DFT results

La₃ScMg (space group C2/m, monoclinic) by DFT-r2SCAN -> average volume per atom 32 Å³/atom
La₄Mg₃In (space group Fmm2, orthorhombic), spin-restricted by DFT-r2SCAN -> average volume per atom 31 Å³/atom
KMgPO4·H2O (space group Pmn21) by DFT-r2SCAN -> average volume per atom 11 Å³/atom; vs expt.: volume 10.95 Å³/atom (224 K, diffraction)
Zr₂Nb₂Zn (space group I4/mmm, tetragonal) by PET-OMAD-S (machine-learned potential) -> average volume per atom 19 Å³/atom
Sc4GaBiO (space group Cmcm) by DFT-r2SCAN -> average volume per atom 20 Å³/atom
Sr₂NiP₂ (space group C2/m, monoclinic) by DFT-r2SCAN -> average volume per atom 22 Å³/atom
ZrTa3SiGe3Te4 (space group Cm) by rVV10 -> average volume per atom 23 Å³/atom
KAg₃Cd₂ (space group Cmcm, orthorhombic) by DFT-r2SCAN -> average volume per atom 25 Å³/atom
Zn₆Te₅S (space group Cm, monoclinic) by HSE06+D3(BJ) -> average volume per atom 25 Å³/atom
Y₂SnSi (space group Amm2, orthorhombic) by DFT-r2SCAN -> average volume per atom 25 Å³/atom
RuPt (space group P6̄m2, hexagonal) by DFT (LDA) -> average volume per atom 14 Å³/atom
ScInAl₂N₄ (space group P4̄m2, tetragonal), (100) biaxial strain, ε = +1.2% by DFT-r2SCAN -> average volume per atom 13 Å³/atom
Sr₆PdBi₂ (space group P6̄2m, hexagonal) by r2SCAN+rVV10 -> average volume per atom 37 Å³/atom
Cu3Au2Sn (space group C2/m), -1% biaxial strain in the (010) plane by PET-OMAD-S (machine-learned potential) -> average volume per atom 15 Å³/atom
Y₃AuCu₂ (space group P4/mmm, tetragonal) by DFT-r2SCAN -> average volume per atom 22 Å³/atom
Sc₂Ti₅Ge₂N₁₀ (space group P3̄m1, trigonal) by r2SCAN+rVV10 -> average volume per atom 10 Å³/atom
Fr₂ThI₆ (space group Fm3̄m, cubic) by r2SCAN+rVV10 -> average volume per atom 48 Å³/atom
SrLaAgS₃ (space group Pnma, orthorhombic) by DFT-r2SCAN -> average volume per atom 24 Å³/atom
CsKWSe₄ (space group P2₁/m, monoclinic) by r2SCAN+rVV10 -> average volume per atom 33 Å³/atom
SrLa₄In₅ (space group P4/mmm, tetragonal) by DFT-r2SCAN -> average volume per atom 32 Å³/atom
delafossite YCuO₂ (space group R3̄m, rhombohedral), (101̄0) biaxial strain, ε = -1.2% by DFT-PBEsol -> average volume per atom 15 Å³/atom
Sc₄Au₃Al (space group R3̄m, rhombohedral) by DFT-r2SCAN -> average volume per atom 19 Å³/atom
monoclinic manganese metavanadate by r2SCAN+U -> average volume per atom 11 Å³/atom; vs expt.: volume 11.39 Å³/atom (diffraction)
Zr₃N₂ (space group R3̄m, rhombohedral) by HISS -> average volume per atom 14 Å³/atom